DFT results

compound  space group  case  method  remark  result  observed
HfSeH2  R3m  -  r2SCAN  -  lowest optical phonon at the zone centre (negative if imaginary) 169.4 cm⁻¹; mean linear thermal expansion coefficient at 300 K 7.576 10⁻⁶/K; thermal expansion coefficient across the c axis at 300 K 7.764 10⁻⁶/K; thermal expansion coefficient along the c axis at 300 K 7.200 10⁻⁶/K; mean Grüneisen parameter at 300 K 1.322; heat capacity at constant pressure at 300 K 57.56 J/(mol K)  -
hexagonal HfCrC  P-62m  -  r2SCAN  -  energy above hull 506 meV/atom; cohesive energy 6.04 eV/atom; states at Fermi level 0.27 per eV per atom; unenhanced Sommerfeld coefficient 1.92 mJ/(mol K²); density 11.46 g/cm³; formation energy with spin-orbit coupling -0.220 eV/atom  -
non-crystalline Ni50B40Ta10  -  -  r2SCAN  a learned potential made the glass  states at Fermi level 0.45 per eV per atom; bare Sommerfeld coefficient 1.3 ×10⁻⁴ k_B/K per atom  -
tetragonal Sc5Ru4In  P4/mmm  -  PBEsol+DMFT  -  electronic heat capacity coefficient γ 14.31 mJ/(mol K²)  -
rhombohedral Pb2SSe  R-3m  -  PET-OMAD-S (machine-learned potential)  -  lowest optical phonon at the zone centre (negative if imaginary) 51.03 cm⁻¹; mean linear thermal expansion coefficient at 300 K 22.28 10⁻⁶/K; thermal expansion coefficient across the c axis at 300 K 18.88 10⁻⁶/K; thermal expansion coefficient along the c axis at 300 K 29.09 10⁻⁶/K; mean Grüneisen parameter at 300 K 2.245; heat capacity at constant pressure at 300 K 102.20 J/(mol K)  -
post-perovskite MgGeO3  -  -  r2SCAN  -  lowest optical phonon at the zone centre (negative if imaginary) 127.2 cm⁻¹; mean linear thermal expansion coefficient at 300 K 11.76 10⁻⁶/K; mean Grüneisen parameter at 300 K 2.046; heat capacity at constant pressure at 300 K 91.65 J/(mol K); entropy at 298.15 K 76.05 J/(mol K)  MgGeO3 (R-3): linear thermal expansion coefficient = 7.77 10⁻⁶/K (333 K, X-ray powder diffraction); MgGeO3 (phase not stated): standard entropy = 70.5 J/(mol K) (298 K)
monoclinic CoNi3Pt  P21/m  -  r2SCAN  -  energy above hull 68 meV/atom; cohesive energy 4.89 eV/atom; states at Fermi level 1.20 per eV per atom; unenhanced Sommerfeld coefficient 14.20 mJ/(mol K²); density 12.21 g/cm³; formation energy with spin-orbit coupling -0.014 eV/atom  -
Sc4Rh2CuZn  R-3m  -  r2SCAN  -  energy above hull 29 meV/atom; cohesive energy 4.72 eV/atom; states at Fermi level 0.61 per eV per atom; unenhanced Sommerfeld coefficient 11.44 mJ/(mol K²); density 6.23 g/cm³  -
Bi2PtO6  P321  -  PET-MAD, harmonic, at constant volume, on a structure that the potential relaxed and DFT didn't  -  harmonic heat capacity at 298 K by a learned potential 180.9 J/(mol K)  -
CoPt2  Cmcm  -  r2SCAN  -  energy above hull 29 meV/atom; cohesive energy 5.49 eV/atom; states at Fermi level 0.71 per eV per atom; unenhanced Sommerfeld coefficient 5.04 mJ/(mol K²); density 17.51 g/cm³; formation energy with spin-orbit coupling -0.098 eV/atom  -
MoCuAl2  Cmmm  -  r2SCAN  -  energy above hull 126 meV/atom; cohesive energy 4.36 eV/atom; states at Fermi level 0.36 per eV per atom; unenhanced Sommerfeld coefficient 3.36 mJ/(mol K²); density 6.21 g/cm³  -
tetragonal MgV4Co5  P4/mmm  -  PBEsol+DMFT  -  electronic heat capacity coefficient γ 106.1 mJ/(mol K²)  -
monoclinic CaAu6  C2/c  -  r2SCAN  -  energy above hull 0.0 meV/atom; cohesive energy 3.62 eV/atom; states at Fermi level 0.30 per eV per atom; unenhanced Sommerfeld coefficient 4.90 mJ/(mol K²); density 14.9 g/cm³; formation energy with spin-orbit coupling -0.389 eV/atom  -
tetragonal MgZr2Al  P4/mmm  -  PBEsol  -  lowest optical phonon at the zone centre (negative if imaginary) 112.7 cm⁻¹; mean linear thermal expansion coefficient at 300 K 9.530 10⁻⁶/K; mean Grüneisen parameter at 300 K 1.221; heat capacity at constant pressure at 300 K 95.28 J/(mol K); entropy at 298.15 K 121.16 J/(mol K)  -
tetragonal Hf2Co2Ga  P4/mbm  -  r2SCAN  -  energy above hull 112 meV/atom; cohesive energy 5.36 eV/atom; states at Fermi level 0.70 per eV per atom; unenhanced Sommerfeld coefficient 8.25 mJ/(mol K²); density 11.43 g/cm³; formation energy with spin-orbit coupling -0.365 eV/atom  -
monoclinic MgV2O2F8  C2/m  -  r²SCAN+rVV10  -  isochoric heat capacity (50 K) 47 J/(mol K); isochoric heat capacity (100 K) 116 J/(mol K); isochoric heat capacity (200 K) 205 J/(mol K); isochoric heat capacity (298 K) 250 J/(mol K); isochoric heat capacity (600 K) 299 J/(mol K); isochoric heat capacity (1000 K) 315 J/(mol K)  -
tetragonal CrAu4  I4/m  -  r2SCAN  -  energy above hull 0.0 meV/atom; cohesive energy 3.52 eV/atom; states at Fermi level 0.25 per eV per atom; unenhanced Sommerfeld coefficient 2.95 mJ/(mol K²); density 16.35 g/cm³; formation energy with spin-orbit coupling -0.089 eV/atom  -
trigonal BiAlTeO6  P-31c  -  r2SCAN  -  vibrational entropy (50 K) 13.5 J/(mol K); vibrational entropy (100 K) 42.3 J/(mol K); vibrational entropy (200 K) 105.3 J/(mol K); vibrational entropy (298 K) 162.9 J/(mol K); vibrational entropy (600 K) 293.4 J/(mol K); vibrational entropy (1000 K) 402.3 J/(mol K)  -
orthorhombic Ge3SnO8  Pmmm  -  r2SCAN  -  lowest optical phonon at the zone centre (negative if imaginary) 103.4 cm⁻¹; mean linear thermal expansion coefficient at 300 K 4.566 10⁻⁶/K; mean Grüneisen parameter at 300 K 1.108; heat capacity at constant pressure at 300 K 210.5 J/(mol K); entropy at 298.15 K 179.6 J/(mol K)  -
hexagonal CaAuP  P63/mmc  -  PET-OMAD-S (machine-learned potential)  -  entropy at 298.15 K 110.13 J/(mol K)  -
tetragonal Ba2AuScO4  P4/mmm  -  r2SCAN  -  vibrational entropy (50 K) 29.6 J/(mol K); vibrational entropy (100 K) 83.2 J/(mol K); vibrational entropy (200 K) 170.4 J/(mol K); vibrational entropy (298 K) 235.2 J/(mol K); vibrational entropy (600 K) 362.4 J/(mol K); vibrational entropy (1000 K) 461.6 J/(mol K)  -
rhombohedral K2V3MoF12  R-3m  -  r²SCAN+U  -  energy above hull 30 meV/atom; states at Fermi level 0.08 per eV per atom; unenhanced Sommerfeld coefficient 3.4 mJ/(mol K²); density 3.03 g/cm³  -
rhombohedral Y2ScRu9  R-3m  on the lattice of Y2ScFe9  PBEsol+DMFT  -  electronic heat capacity coefficient γ 55.96 mJ/(mol K²)  -
hexagonal La5Sn3Br  P63/mcm  -  r2SCAN  -  vibrational entropy (50 K) 76.5 J/(mol K); vibrational entropy (100 K) 190.8 J/(mol K); vibrational entropy (200 K) 333.9 J/(mol K); vibrational entropy (298 K) 421.2 J/(mol K); vibrational entropy (600 K) 576.9 J/(mol K); vibrational entropy (1000 K) 691.2 J/(mol K)  -